First-principles data

| formula | symmetry | system | theory | result | measured |
|---|---|---|---|---|---|
| Pd₅InGe | P4/mmm | - | r2SCAN | ρ 10.60 g/cm3; energy above the lowest-energy combination of other phases -13 meV/atom; cohesion energy 4.35 eV per atom; density of states at the Fermi energy 0.27 per eV per atom | - |
| rutile-type iridium dioxide | - | at 12 GPa | PBEsol | atomic volume 10 Å³/atom | IrO2 (P42/mnm) at ambient pressure: volume 10.68 Å³/atom (diffraction) |
| Si4Ge3C | P-43m | - | GFN1-xTB (tight binding) | D(E) averaged from about 0.4 eV below to about 0.4 eV above E_F 0.168 states/eV per atom; ΔH_mix relative to SiC (F4̄3m) and SiGe (F4̄3m) 138.3 meV/atom | - |
| Ag (elemental silver) | - | at 3 GPa | PBEsol | K_0 138 GPa | Ag (fcc, Fm-3m) at ambient pressure: bulk modulus 103 GPa (polycrystal) |
| Cs₂AgAuCl₆ | I4/mmm | - | r2SCAN | position of the strongest Raman peak above 50 cm⁻¹ 288 cm-1; absolute Raman efficiency of the dominant line at wavenumbers greater than 50 cm⁻¹ 478454 10⁻⁹ per cm and steradian; total Raman efficiency S_tot for shifts above 50 cm⁻¹ without LO lines 707601 10⁻⁹ per cm and steradian; area of the strongest Raman peak normalized to the total area above 50 cm⁻¹ (LO phonons omitted) 68 %; maximum zone-center phonon frequency without the nonanalytic correction 321 cm-1 | - |
| Na₂LiCuF₆ | Fm3̄m | - | r2SCAN | magnetization M 0.0 Bohr magnetons per atom | - |
| Ta2VB6 | R-3m | - | PBEsol | D(E) averaged from about 0.4 eV below to about 0.4 eV above E_F 0.389 states/eV per atom; arithmetic mean of the Voigt and Reuss shear moduli 223.0 GPa; isotropic Young's modulus in the Voigt–Reuss–Hill (VRH) scheme 539.4 GPa; highest phonon frequency at q = 0 for the cell used in the calculation 879.4 cm-1; ΔH_mix relative to TaB₂ (P6/mmm) and VB₂ (P6/mmm) 14.81 meV/atom; polycrystalline Poisson's ratio ν (Hill average) 0.210 | - |
| Co₂AlSi₃ | P4̄m2 | - | anisotropic Eliashberg theory in PBEsol | T_c obtained by solving the anisotropic Eliashberg equations 3.0 K | - |